r2SCAN run on PtCu8Au2 [Immm, #71] finished: mean net atomic charge of Pt from Bader analysis = -0.74 e, mean net atomic charge of Cu from Bader analysis = 0.20 e, mean net atomic charge of Au from Bader analysis = -0.45 e
r2SCAN run on Ti3In2Al [P4/mmm, #123] finished: volume dependence of the magnetic moment, ∂ln m/∂ln V = 2.13, incompressibility K = 107 GPa
r2SCAN run on Y12Ni6Sn [Im-3], (110) surface, ending in half a plane of Sn over YNi finished: outward shift δz of outer Sn atoms with respect to mid-slab = -0.36 Å
LDA run on Nb4GeSiN2 [P-6m2] finished: atomic volume = 13.5 Å^3/atom
r2SCAN+rVV10 run on 6R-TaS2 [R3m], Sn substituting for Ta (site 2 of 2), 1 in 8 finished: lattice parameter a = 3.384 Å, c lattice constant = 36.19 Å, mean distance between the dopant and its 6 nearest neighbours = 2.588 Å, volume change per atom = 3.054 %
r2SCAN run on Sc3GaN [Pm-3m], dilute O solute on N's site (remark: with a chemical potential of -4.81 eV for the replaced atom) finished: solution energy relative to the elemental solute = -6.68 eV
r2SCAN run on InGeNbO6 [P4_2nm, #102] finished: mean force-constant self-term for In = 273 N/m, mean force-constant self-term for Ge = 373 N/m, mean force-constant self-term for Nb = 452 N/m, mean force-constant self-term for O = 233 N/m
r2SCAN run on Be5Au in contact with Ga2AsSb(001) finished: interface energy = 0.78 J m-2
r2SCAN+rVV10 run on RbGeTaSe5 [P-1, #2] finished: hull distance = 0.0 meV per atom, cohesion energy = 4.17 eV atom⁻¹, mass density = 5.46 g/cm^3, DFT+SOC formation energy = -0.830 eV atom⁻¹
r2SCAN with HSE06 band edges run on Tb3WO6(BO3) [P6_3, #173], interstitial hydrogen atom (H_i) finished: no. of unpaired electrons for defect charge +1 = 0.00, no. of unpaired electrons for defect charge 0 = 1, no. of unpaired electrons for defect charge -1 = 0.00
r2SCAN + SOC run on V3Fe3Al2 [R3m] finished: MAE density = -0.011 MJ/m³, MCA energy = -0.0023 meV per magnetic atom, spin magnetization = 0.36 T
r2SCAN run on LiMnCoSb [F-43m, #216] finished: mass density = 7.34 g/cm^3, cohesion energy = 3.22 eV atom⁻¹, DOS(EF) = 0.261 per eV per atom
HISS run on Fe6Ni8AlGa [Cmmm, #65] finished: magnetic moment per atom = 1.39 μB/atom
r2SCAN run on NaCu3Te2 [R-3m, #166] finished: atomic volume = 20.6 Å^3/atom
r2SCAN with HSE06 band edges run on diamond cubic Si [Fd-3m], Te on Si's site (remark: further charges may be stable) finished: no. of unpaired electrons for defect charge +2 = 0.00, no. of unpaired electrons for defect charge +1 = 1, no. of unpaired electrons for defect charge 0 = 0.00
r2SCAN run on Ti5B2Se [I4/mcm, #140] finished: Ti 3d partial density of states at the Fermi level per eV per Ti atom = 1.00, B 2p partial density of states at the Fermi level per eV per B atom = 0.10, Se 4p partial density of states at the Fermi level per eV per Se atom = 0.032
r2SCAN run on Li2Pt3B [P4_332, #212] finished: C_abs/V of a small sphere in water (400–700 nm) = 19 μm²/μm³, C_abs/V of a small sphere in water (700–1350 nm) = 4.6 μm²/μm³
PBEsol run on Be2CdPbSe4 [I-4, #82] (remark: without LO-TO splitting) finished: highest-frequency Γ mode without LO–TO splitting = 479 cm^-1
r2SCAN run on K2Pb2Ti2O7 [P-3, #147] finished: DOS effective mass md* of the conduction band = 1.1 m_0, Nc at 300 K = 3e+19 cm⁻³, CB1–CB2 separation = 0.68 eV, effective mass (holes) = 1.4 m_0, density-of-states mass md* for holes = 1.3 m_0, hole effective density of states (Nv) at 300 K = 3.7e+19 cm⁻³
a dielectric-dependent hybrid + SOC run on β-Al0.75In0.25GaO3–β-Ga2O3 heterointerface, (010) orientation, at the in-plane lattice constant of β-AlGaO3 finished: conduction-band edge of β-Ga2O3 above that of β-Al0.75In0.25GaO3 = -0.515 eV, calculated bandgap of β-Al0.75In0.25GaO3 = 5.665 eV, calculated bandgap of β-Ga2O3 = 5.234 eV
r2SCAN run on Te4I [R-3m, #166] finished: current spin polarisation (positive for majority spin) = 0.00 %, ħω_p (minimum over directions) = 5.36 eV, largest principal value of the plasma frequency tensor = 7.24 eV, electron mean free path–resistivity product λρ_0 = 11.1 10⁻¹⁶ Ω m², ρ × λ (best axis) = 9.7 10⁻¹⁶ Ω m², ρλ figure of merit along the least favorable axis = 15.4 10⁻¹⁶ Ω m²
r2SCAN run on Ca6GaSn2 [P-62m] finished: per-atom electron population of the occupied Sn(5p) states = 4.3, centroid of the occupied Sn 5p PDOS (EF = 0) = -1.41 eV
r2SCAN run on VFe(110) surface [Pm-3m, #221], terminated by VFe over VFe finished: outward shift δz of outer V atoms with respect to mid-slab = -0.01 Å, outward shift δz of outer Fe atoms with respect to mid-slab = -0.07 Å
OFR2 run on SrNi2Ga2 [Fddd, #70] (remark: doubtful: it includes the strain energy of another functional's geometry) finished: total energy with respect to the I4/mmm structure = -16.09 meV per atom
r2SCAN+rVV10 run on La6AlSe5 [C2/m, #12] finished: shortest La–Al bond length = 3.06 Å, shortest La–Se bond length = 3.07 Å
PBEsol run on InAlGaP2Sb [Cm, #8] finished: atomic volume = 24.6 Å^3/atom
LDA run on Ba2Ga2O5 [Imma] (remark: doubtful) finished: hole conductivity effective mass (directional harmonic mean) = 1.871 m_0
r2SCAN run on K3Na(SeS)(CO3) [P3m1, #156] finished: G-modulus = 10 GPa, modulus of elasticity = 25 GPa
r2SCAN+U run on Ca2MnZrO6 [P2_1/c, #14], at 300 K finished: phonon thermal conductivity in the a direction inside one 100 nm grain = 4.4 W m⁻¹ K⁻¹, phonon thermal conductivity in the b direction inside one 100 nm grain = 4.1 W m⁻¹ K⁻¹, phonon thermal conductivity in the c direction inside one 100 nm grain = 4.3 W m⁻¹ K⁻¹
HSE06 run on LaCr2Si2C [P4/mmm, #123], -0.5% uniaxial strain along [001] finished: calculated band gap = 0.00 eV
B3LYP run on caesium silver bismuth chloride double perovskite finished: C33 = 29.3 GPa, C44 = 7.3 GPa, C66 = 7.3 GPa; vs experimental value: C44 8.6 GPa (give or take 1, at 293 K, by Brillouin light scattering, on a single crystal)
HSE06 run on Cs3LaAc2Te6 [C2/m] finished: calculated direct gap Eg^dir = 2.69 eV, calculated Eg^SOC = 2.10 eV, calculated SOC-corrected minimum direct gap = 2.51 eV